Calculated properties

formula & space group & method & volume [Å³/atom] & observed \\
\hline
Sn₃ZnZr₅ & P6₃/mcm & DFT-r2SCAN & 21.3 & - \\
HgRbF₃ & P6₃/mmc & r²SCAN+rVV10 & 18.9 & HgRbF3 (Pm-3m): volume = 17.86 Å³/atom (diffraction) \\
TaCuS₃ & P2₁/m & DFT-r2SCAN & 20.5 & TaCuS3 (Pnma): volume = 19.80 Å³/atom (diffraction) \\
NaK₃Se & Pm3̄m & DFT-PBE & 52.8 & - \\
W2Se3S & P-6m2 & r²SCAN+D4 & 21.0 & - \\
CaAl2Se4 & Imma & DFT-r2SCAN & 25.4 & - \\
BiTlCl₆ & C2/m & optB88-vdW & 29.3 & - \\
PtRh2O4 & Pmn21 & DFT-r2SCAN & 11.6 & - \\